DFT results

r²SCAN run on In2Zn3 in #166 finished: resistivity times mean free path, ρλ (along c) = 11.45 10⁻¹⁶ Ω m²
r²SCAN run on α-GeTe, +1.5% equibiaxial strain in (0001) finished: strain normal to the (0001) plane = -1.510 %
r²SCAN+rVV10 run on Hg2CaI2 in #164 finished: net moment = 0.00 μB/atom
r²SCAN+rVV10 run on W2Na2O7 in #2 finished: density = 5.89 g/cm³, energy above competing phases = -4 meV/atom, cohesive energy = 5.90 eV/atom
PBEsol run on Pd2SrGe2 in #139 finished: elastic constant C33 = 120.2 GPa, elastic constant C44 = 40.45 GPa, Poisson's ratio (Hill average) = 0.326, longitudinal speed of sound in a polycrystal = 4.153 km/s, transverse speed of sound in a polycrystal = 2.111 km/s, elastic Debye temperature = 261.9 K
r²SCAN+rVV10 run on PtRbH in #123 finished: energy of formation = -0.09 eV/atom
r²SCAN run on HfSiO4 in I41/amd finished: energy of formation = -3.53 eV/atom; vs experiment: formation enthalpy = -2050 kJ/mol (powder, 298 K, drop solution calorimetry)
PBEsol+DMFT at 600 K run on Pd2CuNaO4 in #131, double counting: following, kelvin: 600 finished: magnetic ions' share of the states at the poorer edge of the gap by DMFT, taken as 0 if there is no gap or a wide band sets it = 0.0 %